When As1 Hg2 Rb1 Se1 (I-4m2) (keeping the RbCd2AsSe lattice) is calculated with DFT-PBEsol, the computed energy gap is 0.00 eV.

When CsCdSb (Cmcm) is calculated with hybrid DFT (HSE06), the computed energy gap is 0.00 eV.

When potassium hexafluorotantalate (KTaF6) (Fm-3m) is calculated with r2SCAN0, the computed energy gap is 10.16 eV.

We ran r2SCAN+rVV10 on RaCa2Bi2 (Pnma) and found that its computed energy gap is 1.22 eV.

We ran HSEsol on rock salt strontium telluride and found that its computed energy gap is 2.30 eV. As measured, SrTe (Fm-3m) has a smallest direct gap of 3.6 eV (optical spectroscopy).

When K2PdBr4 (P4/mmm) is calculated with GW (G₀W₀@PBE), the computed energy gap is 3.30 eV. Measurements on it find an optical gap of 1.82 eV (single crystal, 8 K, optical absorption).

When Cu1 Te3 Tl1 Zr1 (Cmcm) is calculated with HSEsol, the computed energy gap is 0.28 eV.

When Br1 Cl5 Cs2 (P21/m) is calculated with hybrid DFT (HSE06), the computed energy gap is 4.12 eV.

When lithium oxide (Li2O) (Fm-3m) (pressure: 3 GPa) is calculated with GW (G₀W₀@LDA), the computed energy gap is 7.78 eV. Experiment gives Li2O (Fm-3m) at ambient pressure a band gap of 8.0 eV.

We ran DFT (r2SCAN) on Ba8 Pt1 (I4/mmm) and found that its computed energy gap is 0.00 eV.

We ran DFT-PBEsol on α-AlF3 (R-3c) (+3% biaxial strain in the (0001) plane) and found that its computed energy gap is 7.55 eV. Measurements on unstrained AlF3 (R-3c) find a band gap of 11.0 eV (approximate value).

We ran vdW-DF-cx on tin selenide (SnSe) (Cmc21) and found that its computed energy gap is 0.30 eV. As measured, SnSe (orthorhombic alpha-SnSe, Pnma) has a band gap of 0.96 eV (single crystal, 300 K).

We ran hybrid DFT (HSE06) on Li3Au(OH)2 (Pmmn) and found that its computed energy gap is 1.89 eV.

We ran LDA (VWN) on C2 Si1 Zr1 (P3m1) and found that its computed energy gap is 0.83 eV.

We ran HSEsol on C4 Si3 Ti1 (P-4m2) (-1% isotropic strain within the (001) plane) and found that its computed energy gap is 1.78 eV.

We ran AM05 on cubic boron arsenide (F-43m) (under biaxial strain of +2.4% in the (110) plane, other dimensions fixed) and found that its computed energy gap is 0.99 eV. Measurements on unstrained BAs (F-43m) find a band gap of 1.8 eV (approximate value).

We ran HSE06@PBE on Al1 In1 N2 (R3m) and found that its computed energy gap is 1.93 eV. In experiments on Al0.5In0.5N (alloy, wurtzite, P63mc), the optical gap is 2.56 eV (film, sputtered on sapphire, degenerate n-type 10^20-10^21 cm-3, Burstein-Moss shifted).

We ran DFT (r2SCAN) on vacancy-ordered double perovskite Rb2SnCl6 (Fm-3m) (at 0.5 GPa) and found that its computed energy gap is 3.01 eV. Experiment gives Rb2SnCl6 (Fm-3m) at ambient pressure an optical gap of 4.42 eV (powder, diffuse reflectance).

We ran GW (G₀W₀@r2SCAN) on K2 S2 Zn1 (Ibam) (start: r²SCAN) and found that its computed energy gap is 4.56 eV. Measurements on it find an optical gap of 3.9 eV (powder, diffuse reflectance).

When Au1 I6 Nb1 (C2/m) is calculated with hybrid DFT (HSE06), the computed energy gap is 1.01 eV.

When Sr2LaGaO5 (Fmmm) is calculated with hybrid DFT (HSE06), the computed energy gap is 4.99 eV.

We ran DD-r2SCANH with spin-orbit coupling on lead iodide (PbI2) (Pnnm) and found that its computed energy gap is 2.33 eV. In the lab, PbI2 (P-3m1) shows a band gap of 2.3 eV.

When the (010) surface of alpha-HGaO2 (Pnma) (6.0 Å film) is calculated with HSE06@PBE, the computed energy gap is 4.73 eV. In experiments on HGaO2 (α, orthorhombic, Pnma), the optical gap is 5.27 eV (direct allowed, sol-gel film on quartz annealed at 300 C, UV-VIS absorption).

We ran r2SCAN+rVV10 on Cs1 K1 P2 Pt1 (Cmcm) and found that its computed energy gap is 0.85 eV.

When MoSi2-type OsAl2 (-1% isotropic strain within the (110) plane) is calculated with HSE06@PBE, the computed energy gap is 0.89 eV.

We ran AM05 on Ba2 Mn1 Sb4 Ti1 (I-4m2) (remark: doubtful) and found that its computed energy gap is 0.00 eV.

When Cu2 Li1 Zn1 (Fm-3m) is calculated with DFT-PBEsol, the computed energy gap is 0.00 eV.

We ran GW (G₀W₀@PBE) on wurtzite boron phosphide (+1.6% isotropic strain within the (11-20) plane) and found that its computed energy gap is 1.66 eV. When unstrained BP (F-43m) is measured, the band gap is 2.0 eV (300 K).

When BiTeI (P3m1) is calculated with r2SCAN+D3(BJ), the computed energy gap is 1.50 eV. In the lab, it shows a band gap of 0.38 eV (trigonal layered ambient-pressure phase).

We ran hybrid DFT (HSE06) on PbGe4C5 (R3m) and found that its computed energy gap is 1.44 eV.

When Ga1 In1 N2 (P3m1) is calculated with HSE06@PBE, the computed energy gap is 1.37 eV. Measurements on In0.5Ga0.5N (alloy, wurtzite, P63mc) find a band gap of 1.75 eV (film, 295 K, optical absorption).

When Mo1 Re2 W1 (P4/mmm) is calculated with DFT-PBE, the computed energy gap is 0.00 eV.